Calculated properties

Task: estimate the r2SCAN+rVV10 result for PdPtSBr2 in Cm.
Answer: theoretical density 7.17 g/cm3, ΔE vs. competing phases 31 meV atom⁻¹ and cohesion energy 3.74 eV atom⁻¹

Q: What does linear response in PBEsol give for TaBeB in P-6m2?
A: The electron-phonon coupling strength is 0.05.

Task: estimate the DFT-r2SCAN result for KFeO2 in R-3m.
Answer: average volume per atom 12 Å³/atom
In the lab, KFeO2 (Pbca) shows a volume of 15.55 Å³/atom (diffraction).

Task: estimate the DFT-HSE06 result for KInSn2 in C2221.
Answer: computed band gap 0.6 eV

Q: What does DFT (LDA) give for TaHfC₂ in P4/mmm, no. 123?
A: The bulk elastic modulus is 314 GPa.

Task: estimate the DFT-PBEsol result for NaNCO in R3m, no. 160.
Answer: formation energy per atom -1.0 eV atom⁻¹
Experiment gives it a formation enthalpy of -405 kJ/mol (298.15 K, critically evaluated thermochemical data).

Task: estimate the DFT-PBEsol result for InAl2NAs2 in I-4m2.
Answer: lowest zone-centre optic mode frequency (negative when imaginary) 53.48 cm-1

Q: What does HSEsol give for CsBaBr₃ in Cmcm, no. 63?
A: The computed band gap is 5.6 eV.